First-principles data

* CaIn2N2 (space group R-3m): r2SCAN calculated smallest direct gap 0.80 eV
* beta-As2Te3 (space group R-3m): HSE06+D3 calculated smallest direct gap 0.28 eV, crystallographic density Dx 6.83 g/cm3; vs measured: As2Te3 (C2/m): band gap = 0.43 eV; As2Te3 (monoclinic, C2/m): density = 6.25 g/cm³
* MnGa2S4 (space group Pm): HSE06 calculated smallest direct gap 2.25 eV; vs measured: MnGa2S4 (I-4): band gap = 3.75 eV (single crystal, along c, spectroscopic ellipsometry)
* YCl2 (space group R3m): HSE06 calculated smallest direct gap 1.78 eV
* K2CuBr2Cl2 (space group Cmmm): HSE06 calculated smallest direct gap 2.56 eV
* Ba3P2S8 (space group R-3m): HSE06 calculated smallest direct gap 2.70 eV, calculated band gap with SOC 2.68 eV
* GdSiO (space group R-3m): HSE06 calculated smallest direct gap 1.36 eV
* CsPaBr6 (space group R-3m): r²SCAN+rVV10 calculated smallest direct gap 2.18 eV, calculated band gap with SOC 1.97 eV